{"compound": "BaAu4Ga", "space_group": "#12", "method": "r²SCAN", "energy above the convex hull [meV atom⁻¹]": 60, "atomisation energy per atom [eV atom⁻¹]": 3.59, "DOS(E_F) [per eV per atom]": 0.35, "bare Sommerfeld coefficient [mJ/(mol K²)]": 4.92, "calculated density [g cm⁻³]": 12.26, "formation energy with SOC [eV atom⁻¹]": -0.494}
{"compound": "melt-quenched amorphous 23.5In2O3·42ZnO·34.6HfO2", "method": "r2SCAN+rVV10", "remark": "a learned potential made the glass", "vibrational entropy at 300 K [k_B per atom]": 2.72, "zero-point vibrational energy [meV atom⁻¹]": 60.7}
{"compound": "Zr5Sn3Se", "space_group": "P63/mcm", "method": "r²SCAN", "phonon entropy S_ph(50 K) [J/(mol K)]": 28.8, "phonon entropy S_ph(100 K) [J/(mol K)]": 106.2, "phonon entropy S_ph(200 K) [J/(mol K)]": 232.2, "phonon entropy S_ph(298 K) [J/(mol K)]": 315.0, "phonon entropy S_ph(600 K) [J/(mol K)]": 468.0, "phonon entropy S_ph(1000 K) [J/(mol K)]": 582.3}
{"compound": "ZrMn3B2", "space_group": "#191", "method": "r²SCAN", "energy above the convex hull [meV atom⁻¹]": 152, "atomisation energy per atom [eV atom⁻¹]": 5.01, "DOS(E_F) [per eV per atom]": 0.42, "bare Sommerfeld coefficient [mJ/(mol K²)]": 6.00, "calculated density [g cm⁻³]": 6.76}
{"compound": "CuAuSi", "space_group": "#69", "method": "r²SCAN", "energy above the convex hull [meV atom⁻¹]": 36, "atomisation energy per atom [eV atom⁻¹]": 4.00, "DOS(E_F) [per eV per atom]": 0.15, "bare Sommerfeld coefficient [mJ/(mol K²)]": 1.02, "calculated density [g cm⁻³]": 10.1, "formation energy with SOC [eV atom⁻¹]": -0.012}
{"compound": "W4Cr2Al3C3", "space_group": "#15", "method": "r²SCAN", "energy above the convex hull [meV atom⁻¹]": 134, "atomisation energy per atom [eV atom⁻¹]": 6.09, "DOS(E_F) [per eV per atom]": 0.40, "bare Sommerfeld coefficient [mJ/(mol K²)]": 11.3, "calculated density [g cm⁻³]": 10.37, "formation energy with SOC [eV atom⁻¹]": -0.041}
{"compound": "CaFe2Ga", "space_group": "Pmma", "method": "r²SCAN", "energy above the convex hull [meV atom⁻¹]": 139, "atomisation energy per atom [eV atom⁻¹]": 3.69, "DOS(E_F) [per eV per atom]": 0.60, "bare Sommerfeld coefficient [mJ/(mol K²)]": 5.72, "calculated density [g cm⁻³]": 5.12}
{"compound": "Mg3Ni4In2", "space_group": "#164", "method": "r²SCAN", "energy above the convex hull [meV atom⁻¹]": 52, "atomisation energy per atom [eV atom⁻¹]": 3.32, "DOS(E_F) [per eV per atom]": 0.53, "bare Sommerfeld coefficient [mJ/(mol K²)]": 11.25, "calculated density [g cm⁻³]": 6.66}
{"compound": "Dy3Sc2S7", "space_group": "C2/m", "method": "r²SCAN", "energy above the convex hull [meV atom⁻¹]": 7, "DOS(E_F) [per eV per atom]": 0.11, "bare Sommerfeld coefficient [mJ/(mol K²)]": 3.2, "calculated density [g cm⁻³]": 5.25}
{"compound": "WO3", "space_group": "#62", "method": "r2SCAN+U+rVV10, harmonic", "ratio of upper to lower edge of the lowest phonon band gap (r2SCAN+U, 1 if no gap)": 1.16, "E_ZPE (r²SCAN+U) [meV atom⁻¹]": 75.3, "vibrational entropy at 298 K (r2SCAN+U) [J/(mol K)]": 78.0, "lab value": "WO3 (P21/c): standard entropy 75.92 J/(mol K) (298.15 K, evaluated compilation)"}
{"compound": "1T-VSe2", "method": "r2SCAN+rVV10", "energy above the convex hull [meV atom⁻¹]": 11, "atomisation energy per atom [eV atom⁻¹]": 4.29, "DOS(E_F) [per eV per atom]": 0.45, "bare Sommerfeld coefficient [mJ/(mol K²)]": 3.21, "calculated density [g cm⁻³]": 5.63}
{"compound": "Co3BiO8", "space_group": "R-3m", "system": "at 20 GPa", "method": "PBEsol+DMFT", "Sommerfeld coefficient [mJ/(mol K²)]": 146.9}
{"compound": "RuIr2", "space_group": "#164", "method": "PBEsol+DMFT", "Sommerfeld coefficient [mJ/(mol K²)]": 7.323}
{"compound": "Na", "space_group": "P63/mmc", "method": "r²SCAN", "energy above the convex hull [meV atom⁻¹]": 0.0, "atomisation energy per atom [eV atom⁻¹]": 1.08, "DOS(E_F) [per eV per atom]": 0.46, "bare Sommerfeld coefficient [mJ/(mol K²)]": 1.08, "calculated density [g cm⁻³]": 1.01, "lab value": "density 1.009 g/cm³ (hcp, 5 K, X-ray); Na (bcc, Im-3m): cohesive energy 1.13 eV per atom; Na (phase not stated): Sommerfeld coefficient 1.38 mJ/(mol K²) (polycrystal, as first cast; partly transformed to low-temperature phase, low-temperature calorimetry)"}
{"compound": "LaTi2CoIr", "space_group": "#63", "method": "PBEsol+DMFT", "Sommerfeld coefficient [mJ/(mol K²)]": 13.950}
{"compound": "Zr5ZnSb2", "space_group": "#140", "method": "r2SCAN, harmonic, at constant volume", "harmonic phonon specific heat C_ph at 298 K using the r2SCAN functional [J/(mol K)]": 190.4}
{"compound": "K4PbO4", "space_group": "#2", "method": "r²SCAN", "phonon entropy S_ph(50 K) [J/(mol K)]": 36.0, "phonon entropy S_ph(100 K) [J/(mol K)]": 103.5, "phonon entropy S_ph(200 K) [J/(mol K)]": 213.3, "phonon entropy S_ph(298 K) [J/(mol K)]": 289.8, "phonon entropy S_ph(600 K) [J/(mol K)]": 437.4, "phonon entropy S_ph(1000 K) [J/(mol K)]": 549.9}
{"compound": "EuYRh2B2N2", "space_group": "#99", "method": "r²SCAN", "energy above the convex hull [meV atom⁻¹]": 5, "atomisation energy per atom [eV atom⁻¹]": 6.08, "DOS(E_F) [per eV per atom]": 0.56, "bare Sommerfeld coefficient [mJ/(mol K²)]": 10.48, "calculated density [g cm⁻³]": 7.89}
{"compound": "Ni2Ge", "space_group": "Pnma", "method": "r²SCAN", "energy above the convex hull [meV atom⁻¹]": 3, "atomisation energy per atom [eV atom⁻¹]": 4.65, "DOS(E_F) [per eV per atom]": 0.51, "bare Sommerfeld coefficient [mJ/(mol K²)]": 3.60, "calculated density [g cm⁻³]": 9.10}
{"compound": "Zr4AgIn3", "space_group": "#139", "method": "r²SCAN", "energy above the convex hull [meV atom⁻¹]": 25, "atomisation energy per atom [eV atom⁻¹]": 4.43, "DOS(E_F) [per eV per atom]": 0.84, "bare Sommerfeld coefficient [mJ/(mol K²)]": 15.84, "calculated density [g cm⁻³]": 7.94}
{"compound": "La3Ni2Sn4", "space_group": "#12", "method": "r²SCAN", "energy above the convex hull [meV atom⁻¹]": 32, "atomisation energy per atom [eV atom⁻¹]": 4.50, "DOS(E_F) [per eV per atom]": 0.68, "bare Sommerfeld coefficient [mJ/(mol K²)]": 14.49, "calculated density [g cm⁻³]": 7.33, "formation energy with SOC [eV atom⁻¹]": -0.710}
{"compound": "Mo4WAl", "space_group": "#12", "method": "PBEsol+DMFT", "Sommerfeld coefficient [mJ/(mol K²)]": 8.292}
{"compound": "Ba4Ir2O9", "space_group": "#164", "method": "r²SCAN", "phonon entropy S_ph(50 K) [J/(mol K)]": 46, "phonon entropy S_ph(100 K) [J/(mol K)]": 136, "phonon entropy S_ph(200 K) [J/(mol K)]": 291, "phonon entropy S_ph(298 K) [J/(mol K)]": 406, "phonon entropy S_ph(600 K) [J/(mol K)]": 644, "phonon entropy S_ph(1000 K) [J/(mol K)]": 828}
{"compound": "Ba2Co3IrAs4", "space_group": "#21", "method": "PBEsol+DMFT", "Sommerfeld coefficient [mJ/(mol K²)]": 32.13}
{"compound": "CaPd2Zn9", "space_group": "#191", "method": "r²SCAN", "energy above the convex hull [meV atom⁻¹]": 122, "atomisation energy per atom [eV atom⁻¹]": 2.21, "DOS(E_F) [per eV per atom]": 0.33, "bare Sommerfeld coefficient [mJ/(mol K²)]": 9.2, "calculated density [g cm⁻³]": 7.32}
{"compound": "Ba2Ni2Si", "space_group": "#166", "method": "r2SCAN+rVV10", "energy above the convex hull [meV atom⁻¹]": 21, "atomisation energy per atom [eV atom⁻¹]": 4.17, "DOS(E_F) [per eV per atom]": 0.57, "bare Sommerfeld coefficient [mJ/(mol K²)]": 6.70, "calculated density [g cm⁻³]": 5.32}
{"compound": "K3Ce2VSe6", "space_group": "#12", "method": "r2SCAN+rVV10", "energy above the convex hull [meV atom⁻¹]": 47, "atomisation energy per atom [eV atom⁻¹]": 4.42, "DOS(E_F) [per eV per atom]": 0.72, "bare Sommerfeld coefficient [mJ/(mol K²)]": 20.4, "calculated density [g cm⁻³]": 4.52}
{"compound": "NiAu3Zn", "space_group": "#63", "method": "r²SCAN", "energy above the convex hull [meV atom⁻¹]": 39, "atomisation energy per atom [eV atom⁻¹]": 3.36, "DOS(E_F) [per eV per atom]": 0.43, "bare Sommerfeld coefficient [mJ/(mol K²)]": 5.00, "calculated density [g cm⁻³]": 15.57, "formation energy with SOC [eV atom⁻¹]": -0.092}
{"compound": "AgNi7", "space_group": "#123", "system": "lattice parameters set to AgCu7 values", "method": "PBEsol+DMFT", "Sommerfeld coefficient [mJ/(mol K²)]": 224.88}
{"compound": "V3Se4", "space_group": "#176", "method": "r²SCAN", "energy above the convex hull [meV atom⁻¹]": 51, "atomisation energy per atom [eV atom⁻¹]": 4.44, "DOS(E_F) [per eV per atom]": 0.23, "bare Sommerfeld coefficient [mJ/(mol K²)]": 3.78, "calculated density [g cm⁻³]": 5.19}
{"compound": "Ni2P", "space_group": "P-62m", "method": "r²SCAN", "energy above the convex hull [meV atom⁻¹]": 33, "atomisation energy per atom [eV atom⁻¹]": 4.72, "DOS(E_F) [per eV per atom]": 0.64, "bare Sommerfeld coefficient [mJ/(mol K²)]": 4.53, "calculated density [g cm⁻³]": 7.54, "lab value": "density 7.33 g/cm³ (hexagonal)"}
{"compound": "Mn3Si", "space_group": "#225", "method": "r²SCAN", "energy above the convex hull [meV atom⁻¹]": 80, "atomisation energy per atom [eV atom⁻¹]": 3.79, "DOS(E_F) [per eV per atom]": 0.52, "bare Sommerfeld coefficient [mJ/(mol K²)]": 4.92, "calculated density [g cm⁻³]": 7.12, "lab value": "Sommerfeld coefficient 68.8 mJ/(mol K²) (roughly, at low temperatures, from the heat capacity, on a polycrystal), density 6.6 g/cm³ (cubic)"}